Calculated properties

Calculations on holes in Ba4SrAu2O8 (space group I4/mmm) with HSE06 + spin-orbit coupling yield a Seebeck coefficient at 900 K (doping 1e+18 per cm³) of 788 μV/K, a Seebeck coefficient at 900 K (doping 1e+19 per cm³) of 590 μV/K, a Seebeck coefficient at 900 K (doping 1e+20 per cm³) of 393 μV/K and a Seebeck coefficient at 900 K (doping 1e+21 per cm³) of 202 μV/K.
With revM06, we obtain for AgZnPO4 (silver zinc phosphate) (space group I-4) (-1.6% biaxial strain in the (001) plane) a calculated smallest direct gap of 6.397 eV, an energy relative to the unstrained cell of 1.223 meV/atom and a mean in-plane stress, positive in tension of -0.830 GPa.
With MS-PBEl, we obtain for C2Cl4LuSc3 (space group Pm) (remark: doubtful: it includes the strain energy of another functional's geometry) an energy of formation of -1.57 eV/atom.
Calculations on HfPd6Sn (space group P4/mmm) with r²SCAN yield an electrons per atom (filled shells, Sn 5p) of 2.4 and a band centre from the Fermi level (filled shells, Sn 5p) of -4.42 eV.
Calculations on Rb2Te4TmY (space group P2/m) with r²SCAN+rVV10 (remark: 4f levels left out) yield an energy above hull of 0.0 meV/atom and a density of 5.37 g/cm³.
With r²SCAN, we obtain for CoH6NaZn (space group P312) an electron mass (in the ab plane) of 1.0 m_e and an electron mass (along c) of 0.84 m_e.
Calculations on Al4Nb3TaV4 (space group Pmm2) with r²SCAN yield a lowest optical phonon at the zone centre (negative if imaginary) of 95.97 cm⁻¹.
With r²SCAN+rVV10, we obtain for InSiTe3 (space group R-3) a mean electron mass of 0.33 m_e.
With r²SCAN, we obtain for CeMgTl (space group P-62m) a shear modulus of 36.3 GPa, a Young's modulus of 87.9 GPa, a Poisson ratio of 0.21, a density of 7.32 g/cm³, a hydrostatic bulk modulus of 50.5 GPa and a universal anisotropy index of 0.31.
Calculations on α-magnesium nitride with HSE06+D3 yield an energy of formation of -0.92 eV/atom. Experiment gives Mg3N2 (Ia-3) a formation enthalpy of -461.1 kJ/mol (298 K).
With r²SCAN, we obtain for CTaV (space group P3m1) a shear modulus of 126 GPa, a Young's modulus of 323 GPa, a Poisson ratio of 0.28, a density of 10.9 g/cm³, a hydrostatic bulk modulus of 250 GPa and a universal anisotropy index of 0.99.
With a dielectric-dependent hybrid + spin-orbit coupling, we obtain for the β-(AlxGa1−x)2O3 (x = 0.25)/β-(AlxIn1−x)2O3 (x = 0.75) heterojunction, strained to β-AlGaO3 (001) an electron barrier from the first layer into the second of 0.288 eV, a calculated first layer's gap of 5.659 eV and a calculated second layer's gap of 6.143 eV.
Calculations on CsRb3P2Br10 (space group Pmm2) with r²SCAN (remark: doubtful) yield a mean electron mass of 0.66 m_e.
Calculations on 1T-platinum disulfide with HSE06 yield a calculated band gap of 0.79 eV. Experiment gives it a band gap of 0.7 eV (powder, quoted from Hulliger).
Calculations on AgCuHgSe4Si (space group I-4) with r²SCAN (remark: without LO-TO splitting) yield a top optical phonon of 397 cm-1.
Calculations on CaPtRh (space group Imma) with r²SCAN yield a field gradient Vzz (Ca) of -0.22 ×10²¹ V/m², a field gradient's asymmetry (Ca) of 0.01, a quadrupole coupling size (Ca) of 0.219 MHz, a highest NQR line (Ca) of 0.047 MHz, a field gradient Vzz (Rh) of -4.86 ×10²¹ V/m² and a field gradient's asymmetry (Rh) of 0.26.
Calculations on FeGaO6Te (space group P-31c) (at 600 K) with r²SCAN+U yield a lattice thermal conductivity within one 100 nm grain (a) of 3.7 W/(m K), a lattice thermal conductivity within one 100 nm grain (b) of 3.7 W/(m K) and a lattice thermal conductivity within one 100 nm grain (c) of 3.4 W/(m K).
With r²SCAN, we obtain for BiLaO2Y (space group I4mm) a unscreened plasma energy of free electrons of 4.44 eV, a least unscreened plasma energy over polarisations of 0.22 eV, a lowest plasmon of 2.11 eV, a width of clear window above plasmon of 0.31 eV, a sunlight absorbed by an opaque piece of 50 % and a daylight through a 10 nm film of 90 %.
Calculations on Pd5Sn (space group C2) (on the lattice of Ag5Sn) with PBEsol yield a lowest optical phonon at the zone centre (negative if imaginary) of 45.02 cm⁻¹.
Calculations on FeF3 (iron(III) fluoride) (space group P6_322) with a study of an altermagnet's splitting in HSE06 (with r²SCAN+U's k-mesh correction) (remark: from a coarse k-mesh) yield a mean altermagnetic splitting in HSE06 of 0.059 eV.
Calculations on a (110)-oriented AsMnV surface (space group P4/nmm) (outermost layer a half-occupied layer of V, subsurface MnAs) with r²SCAN yield a moment within spheres of topmost atoms (Mn) of 3.94 μB.
With HSE06, we obtain for BaCl2·2H2O (space group P2_1/c) a calculated band gap of 6.84 eV.
With HSE06, we obtain for Pb7Ni8SnI8O48 (space group C2) a density of 6.64 g/cm³ and an energy above competing phases of 13 meV/atom.
With r²SCAN+U, we obtain for Cl2NiO6Se2Sr2 (space group P2_1/c) a rms displacement along one axis at 0 K (Sr) of 0.045 Å, a rms displacement along one axis at 0 K (Ni) of 0.043 Å, a rms displacement along one axis at 0 K (Se) of 0.039 Å, a rms displacement along one axis at 0 K (Cl) of 0.060 Å and a rms displacement along one axis at 0 K (O) of 0.063 Å.
With r²SCAN+rVV10, we obtain for Ca3I8Pb (space group R-3m) a bulk over shear modulus of 1.91, a longitudinal sound speed of 2.30 km/s, a transverse sound speed of 1.28 km/s, a mean sound speed of 1.42 km/s, a Debye temperature of 123 K and a minimum lattice thermal conductivity of 0.23 W/(m K).
Calculations on Cu2InS4Sr (space group I-42m) with r²SCAN yield an interband ε2 (3 eV) of 4.1 and an interband ε2 (5 eV) of 5.2.
Calculations on HfZrSi2 (space group Pmn21) with r²SCAN yield an elastic constant (C44) of 102 GPa, an elastic constant (C55) of 85.0 GPa and an elastic constant (C66) of 149 GPa.
Calculations on Al6Ni3Zn (space group P-3m1) with PBEsol yield a density of 4.77 g/cm³, an energy above competing phases of 28 meV/atom and a states at Fermi level of 0.21 per eV per atom.
With r²SCAN, we obtain for HgCd5O6 (space group C2/m) (at 300 K) a lattice thermal conductivity within one 100 nm grain (a) of 3.0 W/(m K), a lattice thermal conductivity within one 100 nm grain (b) of 2.8 W/(m K) and a lattice thermal conductivity within one 100 nm grain (c) of 2.9 W/(m K).
Calculations on Ag5CuS3 (space group C2/m) with r²SCAN yield an electrons per atom (filled shells, Ag 4d) of 9.8, a band centre from the Fermi level (filled shells, Ag 4d) of -4.39 eV, an electrons per atom (filled shells, Cu 3d) of 9.7, a band centre from the Fermi level (filled shells, Cu 3d) of -2.38 eV, an electrons per atom (filled shells, S 3p) of 4.9 and a band centre from the Fermi level (filled shells, S 3p) of -3.89 eV.
With r²SCAN, we obtain for FrBi(SeO4)2 (space group R-3) a distance to the next valence band of 0.49 eV.
Calculations on CN4O3Sc8 (space group R-3m) with r²SCAN yield an interband ε2 (0.5 eV) of 11, an interband ε2 (0.75 eV) of 2.8, an interband ε2 (1 eV) of 1.0, an interband ε2 (1.25 eV) of 0.68, an interband ε2 (1.5 eV) of 0.63 and an interband ε2 (2 eV) of 1.6.